Calculated properties

CHGNet 0.3.0 (machine-learned potential) predicts that Ti<sub>3</sub>Co<sub>2</sub>Ir<sub>3</sub> [P-62m, hexagonal] ([0001] axis strained uniaxially by -3.6%) has a wavenumber of the lowest-lying optical phonon at the Brillouin zone centre (negative if imaginary) of 56.39 cm^-1.
LDA gives ZrTeS<sub>4</sub> [P2/m, monoclinic] an average volume per atom of 22.2 Å³ per atom.
r²SCAN gives La<sub>2</sub>AgC [Cmcm, orthorhombic] a bulk modulus B<sub>0</sub> of 60 GPa.
HSE06 predicts that Na3FeSiO4(BO3) [P21/m] has a calculated band-gap energy of 1.49 eV.
r2SCAN+rVV10 gives RbAmSe<sub>4</sub> [P4/nbm, tetragonal] a Bader volume averaged over Rb sites of 28.7 Å3, a Bader volume averaged over Am sites of 20.7 Å3 and a Bader volume averaged over Se sites of 30.3 Å3.
r²SCAN gives MgCuAl<sub>3</sub> [Pnma, orthorhombic] an imaginary part of the interband dielectric function at 0.5 eV of 70, an imaginary part of the interband dielectric function at 0.75 eV of 65, an imaginary part of the interband dielectric function at 1 eV of 62, an imaginary part of the interband dielectric function at 1.25 eV of 62, an imaginary part of the interband dielectric function at 1.5 eV of 50 and an imaginary part of the interband dielectric function at 2 eV of 41.
PBEsol predicts that BaCdF4 [Cmc21] (on the lattice of BaMgF4) (remark: without LO-TO splitting) has a maximum zone-center phonon frequency (no LO-TO splitting) of 493 cm^-1.
LDA gives dolerophanite (Cu<sub>2</sub>O(SO<sub>4</sub>)) an average volume per atom of 11.3 Å³ per atom. As measured, it has a volume of 11.94 Å³/atom (diffraction).
r²SCAN gives Ca<sub>2</sub>Cu<sub>3</sub>AuAs<sub>4</sub> [P-4m2, tetragonal] an electric field gradient V<sub>zz</sub> at Ca of 0.58 ×10²¹ V/m², a Ca quadrupolar asymmetry parameter η<sub>Q</sub> of 0.19, a magnitude of the Ca quadrupole coupling constant of 0.573 MHz and a highest pure quadrupole resonance frequency of calcium of 0.122 MHz.
r2SCAN+rVV10 predicts that Na<sub>3</sub>La<sub>2</sub>YSe<sub>6</sub> [C2/m, monoclinic] has a lanthanum 5d occupation number per atom of 1.8, a lanthanum 4f occupation number per atom of 0.2, a mean energy of the filled lanthanum 4f states measured from the valence band edge of -0.79 eV, an yttrium 4d occupation number per atom of 1.7, a selenium 4p occupation number per atom of 4.9 and a mean energy of the filled selenium 4p states measured from the valence band edge of -1.33 eV.
r²SCAN predicts that Mn<sub>2</sub>Ru [Cmcm, orthorhombic] has a reflection dip wavelength λ<sub>dip</sub> of 420 nm and a reflectance at the dip of 55 %.
PBEsol gives Cu<sub>2</sub>SnS<sub>3</sub> [Imm2, orthorhombic] (pressurized to 3 GPa) a wavenumber of the lowest-lying optical phonon at the Brillouin zone centre (negative if imaginary) of 60.70 cm^-1.